DFT results

DFT (r2SCAN) gives orthorhombic SrMnOS in Cmc21 a Néel temperature of 220 K, a magnetic transition temperature (MFA) of 562 K, a Weiss constant θ of -608 K, a total magnon bandwidth W_mag of 58 meV and a maximum spin-wave velocity of 22 km s⁻¹.

r2SCAN+U+rVV10 predicts that orthorhombic Rb2CuICl3 in Aea2 has a Néel temperature of 18 K, a magnetic transition temperature (MFA) of 42 K, a Weiss constant θ of 42 K and a total magnon bandwidth W_mag of 43 meV.

DFT (r2SCAN) predicts that B19 TiPd has a Néel temperature of 170 K, a magnetic transition temperature (MFA) of 393 K, a Weiss constant θ of 392 K and a total magnon bandwidth W_mag of 513 meV.

r2SCAN+U gives olivine LiCoPO4 a Néel temperature of 18 K, a magnetic transition temperature (MFA) of 28 K, a Weiss constant θ of -41 K, a total magnon bandwidth W_mag of 6.3 meV, a maximum spin-wave velocity of 2.2 km s⁻¹ and a minimum spin-wave velocity of 0.83 km s⁻¹. Measurements on LiCoPO4 (Pnma) find a Néel temperature of 23 K (olivine) and a Curie-Weiss temperature of -90 K.

DFT (r2SCAN) gives melilite-type Sr2MnGe2OS6 a Néel temperature of 32 K, a magnetic transition temperature (MFA) of 50 K, a Weiss constant θ of -50 K, a total magnon bandwidth W_mag of 5.2 meV, a maximum spin-wave velocity of 3.7 km s⁻¹ and a minimum spin-wave velocity of 1.3 km s⁻¹.

r2SCAN+U+rVV10 predicts that CdCl2-type CoCl2 in R-3m has a Néel temperature of 20 K, a magnetic transition temperature (MFA) of 35 K, a Weiss constant θ of 28 K, a total magnon bandwidth W_mag of 9.8 meV, a maximum spin-wave velocity of 0.55 km s⁻¹ and a minimum spin-wave velocity of 0.42 km s⁻¹. Experiment gives it a Néel temperature of 25 K (hexagonal layer, weighted mean of several measurement methods) and a Curie-Weiss temperature of 38.1 K (CdCl2 type, magnetic susceptibility).

r2SCAN+U gives rhombohedral CeNi(BO3)2 in R-3 a Néel temperature of 3.2 K, a magnetic transition temperature (MFA) of 4.5 K, a Weiss constant θ of -0.30 K, a total magnon bandwidth W_mag of 2.1 meV, a maximum spin-wave velocity of 0.62 km s⁻¹ and a minimum spin-wave velocity of 0.38 km s⁻¹.

DFT (r2SCAN) predicts that rhombohedral MnPSe3 in R-3 has a Néel temperature of 98 K, a Weiss constant θ of -187 K, a total magnon bandwidth W_mag of 16 meV, a maximum spin-wave velocity of 9.6 km s⁻¹ and a minimum spin-wave velocity of 1.9 km s⁻¹. Experiment gives it a Néel temperature of 74 K, a Curie-Weiss temperature of -146 K (fitted from 280 to 400 K, from the magnetic susceptibility, on a powder) and a highest magnon energy of 8.5 meV (at 15 K, by inelastic neutron scattering, on a powder).